| compound | space group | case | measured | theory | remark | result |
|---|---|---|---|---|---|---|
| CsCl-type magnesia(100) surface | - | - | MgO (Fm-3m): work function = 4.4 eV | r2SCAN | - | vacuum work function 1.95 eV |
| Ge2 Nb1 Ni1 | P4/nmm | - | - | r2SCAN with spin–orbit coupling | - | orbital moment per Ni atom (M ∥ c) 0.035 Bohr magnetons; m_L(Ni) with spins along the a direction 0.021 Bohr magnetons |
| In1 La1 Sr1 | Pnma | - | - | r2SCAN | - | per-atom electron population of the occupied La(5d) states 2.4; occupied La 5d band centre relative to E_F -1.30 eV; per-atom electron population of the occupied La(4f) states 0.1; occupied La 4f band centre relative to E_F -0.78 eV; per-atom electron population of the occupied In(5s) states 1.3; occupied In 5s band centre relative to E_F -5.14 eV |
| Cu1 Sc1 Se3 Zn1 | Cm | - | - | MACE-MPA-0 (machine-learned potential) | - | V/N 24.2 Å³/atom |
| tetragonal Sn(101)/hexagonal Zn(0001) stack | - | - | - | r2SCAN+rVV10 | - | work of interfacial separation 0.898 J/m^2; shortest interatomic distance across the interface 2.83 Å; interfacial contact potential -0.108 eV |
| As4 Se8 Si1 | F-43m | free carriers (electrons) | - | HSE06 with spin–orbit coupling | - | maximum PF/τ at room temperature 7.9 ×10¹⁰ W/(m K² s); maximum PF/τ at 600 K 21 ×10¹⁰ W/(m K² s); maximum PF/τ at 900 K 35 ×10¹⁰ W/(m K² s) |
| Ni5Pd12Pt | C2/m | - | - | r2SCAN | - | magnetization 0.42 T; spin polarization P at the Fermi energy -68 % |
| orthorhombic Sn2S3(001) covered by cubic LiZn(111) | - | - | - | r2SCAN+rVV10 with HSE06 band edges | this method failed a lab check: a barrier's change between two metals on one substrate | electron injection barrier 0.44 eV; hole injection barrier 0.78 eV |
| orthorhombic SrCaSn(001) covered by tetragonal TiAl(101) | - | - | - | r2SCAN+rVV10 with HSE06 band edges | this method failed a lab check: a barrier's change between two metals on one substrate | electron injection barrier 0.439 eV; hole injection barrier 0.181 eV |
| L12 Ni3Ge | - | temperature: 600 K | - | r2SCAN | - | median phonon mean free path for heat conduction 4.3 nm; median v_g (heat carriers) 2.5 km s⁻¹; median heat-carrier lifetime 1.6 ps |
| Ba6 O18 W3 Y2 | R-3m | hole carriers | - | HSE06 with spin–orbit coupling | - | thermoelectric power (TEP) at 900 K with doping of 1e+18 per cubic centimetre 858 μV/K; thermoelectric power (TEP) at 900 K with doping of 1e+19 per cubic centimetre 660 μV/K; thermoelectric power (TEP) at 900 K with doping of 1e+20 per cubic centimetre 461 μV/K; thermoelectric power (TEP) at 900 K with doping of 1e+21 per cubic centimetre 262 μV/K |
| Br3 Ga1 Mg1 | Pnma | - | - | HSE06 | - | calculated E_g 3.51 eV |
| SmPdSb2 | P4/nmm | - | - | r2SCAN | - | reflectance dip wavelength 520 nm; R at the reflectance dip 41 % |
| Mo4 Nb5 W1 | P4/mmm | - | - | r2SCAN | - | V/N 16.7 Å³/atom |
| a-Te54Cu30As10Se6 | - | - | - | r2SCAN+rVV10 | a learned potential made the glass | ρ 6.36 g/cc |
| Al2 Ni1 S4 | R-3m | - | - | r2SCAN+rVV10 | - | ΔE to next VB (same spin) 0.09 eV |
| double perovskite Ba2ScTaO6 | Fm-3m | Ti_Ta | - | HSE06 | - | ε(+/-) − E_v 0.77 eV; E_c − ε(+/-) 3.89 eV; ε(-/2-) − E_v 4.58 eV; E_c − ε(-/2-) 0.08 eV |
| Co1 Ni3 Pt2 | C2/m | - | - | r2SCAN | - | E_f -0.01 eV/atom |
| Bi1 Cr2 Ge1 O8 | Cmmm | - | - | r2SCAN+U | - | density of electronic states at ε_F 0.24 per eV per atom |
| Ge2 S1 Se2 Sn2 Te1 | Pm | - | - | LDA | - | electron effective mass m* 0.21 m₀ |
| NaCrSe2 | R3m | (11-20) surface, 5.6 Å film | - | r2SCAN+rVV10 | - | calculated E_g 0.00 eV |
| HgBeTe2 | I-42d | interstitial Be | - | r2SCAN+rVV10 with HSE06 band edges | further charges may be stable | ZPL position for electron capture by a center of charge +2 0.99 eV; relaxation energy for electron capture in charge state +2 0.60 eV |
| InGaP2 | P3m1 | -2.25% uniaxial strain along [1-100] | unstrained InGaP2 (alloy, F-43m): band gap = 1.9 eV (295 K) | HSE06 | - | calculated E_g 1.45 eV |
| Ga3 Pd1 Pt2 Sc3 | P-62m | - | - | r2SCAN | - | ratio of absorption cross-section to particle volume for a small sphere suspended in water at wavelengths of 400 to 700 nm 14 μm²/μm³; ratio of absorption cross-section to particle volume for a small sphere suspended in water at wavelengths of 700 to 1350 nm 5.2 μm²/μm³ |
| PbZrO3 | Cm | (010) surface, ending in Pb2O2 over O, from the bulk band edges | - | r2SCAN | - | surface ionization potential 5.39 eV |
| Mg3Rh3Bi | R-3m | Ge substituting for Bi, 1 in 4 | - | r2SCAN | - | length of lattice vector a 8.795 Å; length of lattice vector c 5.408 Å; average of the 6 shortest interatomic distances from the doping site 2.586 Å; relative change in mean atomic volume -2.492 % |
| CuAl2SbSe2 | I-4m2 | - | - | PBEsol | - | lowest Γ-point phonon frequency excluding acoustic modes (imaginary reported as negative) 51.34 cm-1; κ_l,avg (300 K) 7.539 W/mK; κ_L (⊥ c, 300 K) 8.788 W/mK; isotropic average of the lattice thermal conductivity tensor at room temperature in the absence of isotopic disorder 7.646 W/mK |
| K2Cu3CoF12 | P-1 | - | - | r2SCAN+U | - | valence band effective density of states N_v at room temperature 1e+20 per cm³; ΔE to next VB (same spin) 0.97 eV; E_VBM − E_VBM(opposite spin) 0.88 eV |
| hexagonal MoS2(0001)/hexagonal Al4SiC4(10-10) stack | - | - | - | r2SCAN+rVV10 | - | work of interfacial separation 0.91 J/m^2; shortest interatomic distance across the interface 1.79 Å; interface dipole (ID) 0.87 eV |
| K2 S1 Se1 Tl1 | P21/m | - | - | r2SCAN+rVV10 | - | intensity reflection coefficient at 450 nm 16 %; intensity reflection coefficient at 550 nm 14 %; intensity reflection coefficient at 633 nm 31 %; intensity reflection coefficient at 650 nm 33 % |
| diberyllium carbide (Be2C) | Fm-3m | B_C, at the defect's most favorable μ limit | - | r2SCAN with HSE06 band edges | - | defect formation energy at mid-gap 0.68 eV |
| Al2 Ge1 N4 Zn1 | I-42m | free carriers (electrons) | - | r2SCAN with spin–orbit coupling | - | thermoelectric power (TEP) at room temperature with doping of 1e+18 per cubic centimetre -329 μV/K; thermoelectric power (TEP) at room temperature with doping of 1e+19 per cubic centimetre -148 μV/K; thermoelectric power (TEP) at room temperature with doping of 1e+20 per cubic centimetre -40 μV/K |